Task: estimate the r2SCAN+rVV10 result for tetragonal ordered ZnTe0.5Se0.5 (P-4m2).
Answer: volume per atom 25.2 Å³/atom

Task: estimate the DFT (r2SCAN) result for rhombohedral RbBrF2 (R-3m) ((0001) in-plane biaxial strain of -2.25%).
Answer: volume per atom 26.6 Å³/atom

Q: What does DFT (PBEsol) give for hexagonal Mg3La3Pt2Ag intermetallic (P-62m)?
A: The volume per atom is 23.4 Å³/atom.

Task: estimate the r2SCAN+rVV10 result for orthorhombic CuNiC4N4 (Cmcm).
Answer: volume per atom 14.5 Å³/atom

Q: What does DFT (r2SCAN) give for tetragonal ScPt6Zn intermetallic (P4/mmm)?
A: The volume per atom is 15.2 Å³/atom.

Q: What does SG4 give for tetragonal ruthenium palladium silicide RuPdSi2 (P4/mmm)?
A: The volume per atom is 13.0 Å³/atom.

Task: estimate the hybrid DFT (HSE06) result for orthorhombic HfTiCu intermetallic (Cmmm).
Answer: volume per atom 17.2 Å³/atom

Q: What does DFT (r2SCAN) give for rhombohedral magnesium cobalt chromium sulfide Mg2CoCr3S8 (R-3m)?
A: The volume per atom is 18.3 Å³/atom.

Task: estimate the hybrid DFT (HSE06) result for tetragonal magnesium indium oxide Mg6In2O (P4/mmm).
Answer: volume per atom 19.3 Å³/atom

Task: estimate the r2SCAN+rVV10 result for monoclinic C10H6B2N4F4 (C2/m).
Answer: volume per atom 10.1 Å³/atom
As measured, C10H6B2N4F4 (C2/m) has a volume of 11.02 Å³/atom (295 K, diffraction).

Task: estimate the DFT (r2SCAN) result for orthorhombic GeIr2O7 (C2221).
Answer: volume per atom 10.7 Å³/atom

Task: estimate the DFT (r2SCAN) result for tetragonal Ru5W2SiB2 (P4/mbm).
Answer: volume per atom 12.1 Å³/atom

Task: estimate the DFT (r2SCAN) result for trigonal strontium silver selenide SrAg2Se2 (P-3m1).
Answer: volume per atom 24.9 Å³/atom

Task: estimate the r2SCAN+U+rVV10 result for triclinic Cr4O5F2 (P1).
Answer: volume per atom 10.2 Å³/atom

Q: What does DFT (PBEsol) give for CrB-type TaB?
A: The volume per atom is 11.1 Å³/atom.
When it is measured, the volume is 11.21 Å³/atom (diffraction).

Task: estimate the MS2 result for zinc-blende CdTe (F-43m).
Answer: volume per atom 34.6 Å³/atom
When it is measured, the volume is 34.01 Å³/atom (diffraction).

Task: estimate the DFT (r2SCAN) result for NaLiSr2H6 (Fm-3m).
Answer: volume per atom 12.2 Å³/atom

Q: What does DFT (PBEsol) give for trigonal vanadium platinum silicide VPt4Si5 (P3m1)?
A: The volume per atom is 15.9 Å³/atom.

Task: estimate the PET-OMat-S (machine-learned potential) result for orthorhombic Ni4Zr3Ge2Si2 (Immm) ((010) in-plane biaxial strain of +2%).
Answer: volume per atom 15.1 Å³/atom

Q: What does HSEsol give for In4Te3 (Pnnm)?
A: The volume per atom is 31.3 Å³/atom.
When it is measured, the volume is 31.62 Å³/atom (diffraction).

Q: What does DFT (r2SCAN) give for cubic hafnium tantalum nitride Hf2TaN4 (Fd-3m)?
A: The volume per atom is 12.7 Å³/atom.

Task: estimate the DFT (r2SCAN) result for La4Fe3Ru (R-3m).
Answer: volume per atom 27.6 Å³/atom

Task: estimate the DFT (r2SCAN) result for monoclinic PbGeS4 (P21/c).
Answer: volume per atom 28.4 Å³/atom

Task: estimate the revPBE result for perovskite CaCsCl3.
Answer: volume per atom 34.6 Å³/atom